DFT results

compound; symmetry; case; method; remark; result; measured
CsTlCu2I4; I222; -; r2SCAN+SOC; -; "valence spin splitting 98 meV; conduction spin splitting 250 meV; conduction spin splitting coefficient α 1.2 eV Å"; -
weberite-type Pr3NbO7; -; -; r²SCAN; -; "mean Bader basin volume (Pr) 17.2 Å³; mean Bader basin volume (Nb) 8.8 Å³; mean Bader basin volume (O) 14.4 Å³"; -
monoclinic Cs3ScSb2Te6; C2/m, no. 12; -; r2SCAN+rVV10; -; "field gradient Vzz (Sc) 0.69 ×10²¹ V/m²; field gradient's asymmetry (Sc) 0.21; quadrupole coupling size (Sc) 3.64 MHz; highest NQR line (Sc) 0.778 MHz; field gradient Vzz (Sb) -0.80 ×10²¹ V/m²; field gradient's asymmetry (Sb) 0.04"; -
AlB2-type holmium diboride; -; -; r2SCAN+rVV10; -; volume 11.8 Å³ per atom; volume 11.85 Å³/atom (diffraction)
orthorhombic FrMnAlF6; Imma, no. 74; -; r2SCAN+U; "has imaginary modes; without LO-TO splitting"; top optical phonon 618 cm⁻¹; -
triclinic MoTe4Br; P-1, no. 2; -; HSE06+SOC; -; "undoped conductivity over relaxation time (600 K) 4.7e-05 ×10¹⁸ per Ω m s; undoped conductivity over relaxation time (900 K) 0.0051 ×10¹⁸ per Ω m s"; -
rhombohedral Sc2Au4ZnGa; R-3m, no. 166; -; r²SCAN; -; "shear modulus 15.5 GPa; Young's modulus 44.6 GPa; Poisson ratio 0.44; density 12 g/cm³; hydrostatic bulk modulus 120 GPa; universal anisotropy index 2.0"; -
monoclinic Hg2ZnTe3; Cc, no. 9; -; HSE06; -; "calculated least direct gap 0.66 eV; calculated band gap with spin-orbit coupling 0.36 eV"; -
tetragonal Zr2FeZn; P4/mmm, no. 123; -; r²SCAN; -; "states at the Fermi level per eV per atom of its element (Zr 4d) 0.82; states at the Fermi level per eV per atom of its element (Fe 3d) 0.65; states at the Fermi level per eV per atom of its element (Zn 3d) 0.021"; -
Fd-3m MgAl2O4(110) on Im-3m Ta(110); -; -; r2SCAN+rVV10; this method missed its lab check; static permittivity of the film along the normal 7.93; -
diamond cubic elemental tin; -; (001) plane strained biaxially by +2.4%; LDA; -; volume 34.7 Å³ per atom; unstrained Sn (Fd-3m): volume 34.19 Å³/atom (diffraction)
orthorhombic CaAu4In; Cmmm, no. 65; -; r²SCAN; -; "permittivity at 633 nm (ε1) -13; permittivity at 633 nm (ε2) 16"; -
MgV8O20; Pm; -; r2SCAN+U+rVV10; -; density 3.56 g/cm³; -
orthorhombic lithium metaantimonate; Pnna, no. 52; T = 300 K; r²SCAN; -; "frequency below which heat is carried in 100 nm grains (50%) 81 cm-1; frequency below which heat is carried in 100 nm grains (90%) 267 cm-1"; -
tetragonal Sr2IrPd3Sn4; P-4m2, no. 115; -; r²SCAN; -; "plasma frequency 4.46 eV; rms Fermi velocity 5.87 ×10⁵ m/s; resistivity times mean free path 15.3 ×10⁻¹⁶ Ω m²; lowest plasma frequency 2.42 eV; highest plasma frequency 5.19 eV; resistivity times mean free path along best axis 11.3 ×10⁻¹⁶ Ω m²"; -
monoclinic GaZrBr5; C2/c, no. 15; -; r2SCAN+rVV10; -; "field gradient Vzz (Ga) -1.26 ×10²¹ V/m²; field gradient's asymmetry (Ga) 0.34; quadrupole coupling size (Ga) 5.21 MHz; highest NQR line (Ga) 2.66 MHz; field gradient Vzz (Zr) 11.2 ×10²¹ V/m²; field gradient's asymmetry (Zr) 0.16"; -
rhombohedral Pb2TeI2; R-3m, no. 166; -; r2SCAN+rVV10; -; lowest optical phonon at the zone centre (negative if imaginary) 39.62 cm⁻¹; -
orthorhombic Pd5Zn2Si(100); Pbam, no. 55; 8.1 Å thick film; r2SCAN+D3(BJ); doubtful: it includes the strain energy of another functional's geometry; surface energy 1.91 J/m²; -
rhombohedral Sc3TiNb3N8; R-3m, no. 166; -; r²SCAN; -; "permittivity at 633 nm (ε1) 4.3; permittivity at 633 nm (ε2) 8.0"; -
monoclinic Fe2Al; C2/m, no. 12; -; r²SCAN; -; "reflectance (450 nm) 47 %; reflectance (550 nm) 50 %; reflectance (633 nm) 55 %; reflectance (650 nm) 57 %"; -
orthorhombic Ca2Fe2TaN5; Cmc21, no. 36; -; r²SCAN; -; volume 13.8 Å³ per atom; -
hexagonal TiWNi6; P-6m2, no. 187; -; r²SCAN; -; "plasma frequency 3.16 eV; rms Fermi velocity 3.40 ×10⁵ m/s; resistivity times mean free path 17.9 ×10⁻¹⁶ Ω m²; lowest plasma frequency 3.15 eV; highest plasma frequency 3.17 eV; resistivity times mean free path along best axis 16.7 ×10⁻¹⁶ Ω m²"; -
ternary skutterudite Rh2Ge3S3; -; -; r²SCAN; -; "elastic constant (C11) 221 GPa; elastic constant (C12) 69.3 GPa; elastic constant (C13) 74.2 GPa; elastic constant (C33) 223 GPa; elastic constant (C44) 79.0 GPa; elastic constant (C14) 4.8 GPa"; -
monoclinic lithium gadolinium tetraphosphate; C2/c, no. 15; -; r²SCAN; -; "rms displacement along one axis at 0 K (Li) 0.083 Å; rms displacement along one axis at 0 K (Gd) 0.032 Å; rms displacement along one axis at 0 K (P) 0.041 Å; rms displacement along one axis at 0 K (O) 0.059 Å"; -